WO2Cl2 in Pmc21, Nb on W's site; r²SCAN+rVV10 with HSE06 band edges; ZPL of the conduction-band-to-defect transition (initial charge state 0): 2.07 eV; E_rel (e⁻ capture at q = 0): 1.39 eV; average vibrational quantum for electron capture by a centre of charge 0: 36 meV; lower-bound estimate of the Huang–Rhys parameter S for electron trapping in charge state 0: 38.9; peak photon energy emitted if electron capture by the 0 charge state is radiative: 0.68 eV
PdBaS2 in Cmcm, -3% biaxial strain parallel to (001), zero out-of-plane strain; HSE06; theoretical energy band gap: 1.5 eV
Ag2TeS3 in C2/c; r2SCAN; Vzz(Ag): -1.94 ×10²¹ V/m²; EFG asymmetry parameter η at the Ag site: 0.13; Vzz(Te): -18.0 ×10²¹ V/m²; EFG asymmetry parameter η at the Te site: 0.02
SnNi2LaSb in P4/nmm; r2SCAN; average Bader volume of La: 22.1 Å3; average Bader volume of Ni: 15.8 Å3; average Bader volume of Sn: 22.2 Å3; average Bader volume of Sb: 24.6 Å3
Li2CdC2O6 in R-3; r²SCAN+rVV10 shifted to the HSE06 gap; ordinary index no at 589 nm (E ⊥ c): 1.75; index of refraction along c at a wavelength of 589 nm: 1.57
Bi2Ca2O7 in Imma; r2SCAN; relative change in cell parameter a (%) for a relative volume change of 1%: 0.28; percent change in lattice parameter b per 1% change in volume: 0.34; Δc/c (%) per 1% ΔV/V: 0.38
L10 PdCo; r²SCAN+SOC; magnetic polarization J (spin only): 1.07 T; vs lab value: PdCo (alloy, Fm-3m): saturation moment per atom = 1.165 μB (magnetic induction)
Al2KLiS4 in I-4; PET-MAD-S 1.6 (machine-learned potential); shear modulus (VRH average): 16.53 GPa; VRH Young's modulus: 42.98 GPa; elastic tensor component C11: 78.47 GPa; elastic tensor component C12: 25.72 GPa; elastic tensor component C13: 28.06 GPa; elastic tensor component C33: 33.33 GPa
Ag3P2S8 in P-3m1; r²SCAN+rVV10; Vzz(Ag): -0.70 ×10²¹ V/m²; EFG asymmetry parameter η at the Ag site: 0.35; Vzz(P): -2.53 ×10²¹ V/m²; EFG asymmetry parameter η at the P site: 0.00
a-ZrO2-Ta2O5-HfO2 (molar ratio 76:17:7); r²SCAN+rVV10 (remark: a learned potential made the glass); minimum thermal conductivity κ_min at 300 K from the Cahill model: 0.96 W/m·K; Cahill-Pohl lower limit to the thermal conductivity at high T: 1.1 W/m·K; longitudinal acoustic velocity: 5.18 km s⁻¹; transverse sound velocity vt: 2.70 km s⁻¹
Sc8C2N3 in C2/m; mBEEF; DOS near EF (about ±0.4 eV): 0.375 states/eV per atom
sulvanite NbCu3Te4 in P-43m, niobium self-interstitial; r²SCAN+rVV10 with HSE06 band edges; zero-phonon line energy E_ZPL for capture of a hole by the defect with charge 0: 1.03 eV; relaxation energy for hole capture in charge state 0: 0.04 eV; luminescence band maximum for radiative capture of a hole by the defect with charge 0: 0.99 eV; luminescence band width at 300 K for capture of a hole by the defect with charge 0: 0.11 eV
lanthanum scandate (LaScO3) in I4/mcm; r2SCAN; r2SCAN gap without SOC: 3.75 eV; vs lab value: LaScO3 (Pnma): band gap = 6.0 eV (onset of optical conductivity)
NiCuAl2 in I-4m2; PBEsol; E_f: -0.4 eV/atom
Zn2HgTe3 in Cc, lithium substitutional on zinc, 4a (0.0, 0.25, 0.5); r²SCAN+rVV10 with HSE06 band edges; (0/-) defect level above the top of the valence band: 0.03 eV; (0/-) defect level below the bottom of the conduction band: 1.41 eV
Fm-3m ScSe(100) on Pbam PbZrO3(001); r²SCAN+rVV10; shortest nearest-neighbor distance across the interface: 2.03 Å; dipole-induced potential shift at the interface: 0.63 eV